Computed values

Bi1 In1 S2 (R-3m, No. 166) by HSE06 + SOC => undoped thermopower at 300 K with ∇T along a -1 μV K⁻¹, undoped thermopower at 600 K with ∇T along a -3 μV K⁻¹, undoped thermopower at 900 K with ∇T along a -4 μV K⁻¹
bismuth selenide (Bi2Se3) (P-3m1, No. 164) by r2SCAN+rVV10 => hole effective mass mh* in the (001) plane 0.47 m_0, m*h,∥c 0.58 m_0 [experiment: Bi2Se3 (R-3m): hole mass 0.24 m_e (in the basal plane, magneto-transport), hole mass 0.25 m_e (cyclotron mass, B perpendicular to c)]
C5H13N3O5 (P21, No. 4) by r2SCAN+rVV10 => rigidity modulus 8.9 GPa, Young's modulus (Y) 23.3 GPa, Poisson's ratio 0.31, density 1.53 g/cm3, bulk modulus B 20.3 GPa, universal anisotropy index A^U 0.46
Ag1 Pt2 Zn2(100) surface (P4/mbm, No. 127), 3.7 Å thick film by r²SCAN => work function Φ 4.84 eV
K1 O8 P2 W1 (P21/c, No. 14) by r2SCAN+U => TCW -0.23 K
Ca3GaAs3 (P63/m) by r2SCAN+rVV10 => C11 80.6 GPa, C12 31.9 GPa, C13 16.1 GPa, C33 97.4 GPa, C44 19.4 GPa
AgNiS4 (P2/c) by r²SCAN => formation energy per atom -0.13 eV/atom
Cd3 Y1 (Fm-3m, No. 225) by r²SCAN => formation energy per atom -0.31 eV/atom
CaRhF5 (C2/c) by r²SCAN => closest Rh–F contact distance 1.96 Å, closest Ca–F contact distance 2.19 Å
Sc2Te3 (Fddd), O on Te's site, site 16e at 0.38 0.12 0.12, in the growth that favours it most by r2SCAN+rVV10 with HSE06 band edges => formation energy at the VBM for charge state 0 1.28 eV
Na2GeO2(OH)2·5H2O (P21, No. 4) by r2SCAN+rVV10 => 1s orbital population per H atom (occupied states) 0.4, band center ε_1s − E_VBM of occupied H states -6.00 eV
Mo2N(101) on HoNiSb(110) by r2SCAN+rVV10 (remark: this method failed a lab check: work of separation) => interface separation energy 3.25 J/m²
Fe7 Ir1(100) surface (I4/mmm, No. 139), 6.0 Å thick film by PBEsol => work function Φ 5.04 eV
Cu1 Y1 Zr1 (Cmcm, No. 63) by r²SCAN => bulk modulus K 79 GPa
cesium aluminum molybdate (CsAlMo2O8) (P-3m1, No. 164) by r²SCAN => rigidity modulus 26.3 GPa, Young's modulus (Y) 63.6 GPa, Poisson's ratio 0.21, density 3.66 g/cm3, bulk modulus B 24.2 GPa, universal anisotropy index A^U 2.4
Th2CoB10 (Pbam) by r²SCAN => wavelength of the reflectance dip 570 nm, R_min at the reflectivity dip 36 %